Calculated properties

formula & symmetry & case & experiment & method & remark & volume per atom [Å³/atom] \\
\hline
AuLaS2SeSr & Cmcm & - & - & r2SCAN+rVV10 & - & 26 \\
Fe3MnNi12 & P4/mmm & - & - & r2SCAN meta-GGA & - & 11 \\
BaO2V & R-3m & - & - & r2SCAN meta-GGA & not the ground state & 14 \\
GaGe3N5 & Pm & - & - & r2SCAN meta-GGA & - & 12 \\
Sc5AsS4 & C2/m & - & - & r2SCAN+rVV10 & - & 18 \\
Pt2Si4TiZr & C2/m & 2 + 2 superlattice & - & HSE06 hybrid DFT & - & 16 \\
Ba3InP4W & C2/c & - & - & r2SCAN meta-GGA & - & 30 \\
FePt2Zn & P4/mmm & - & - & r2SCAN meta-GGA & - & 14 \\
PdC10N2H10I2 & C2/m & - & volume = 13.68 Å³/atom (293 K, diffraction) & r2SCAN+rVV10 & - & 13 \\
AsIn4P3 & P3m1 & - & - & PBEsol+D3 & - & 26 \\
CdF6Pb & R-3 & - & - & TPSS & - & 13 \\
CdSeTe3Zn3 & Pmm2 & - & - & GGA-PBEsol & - & 28 \\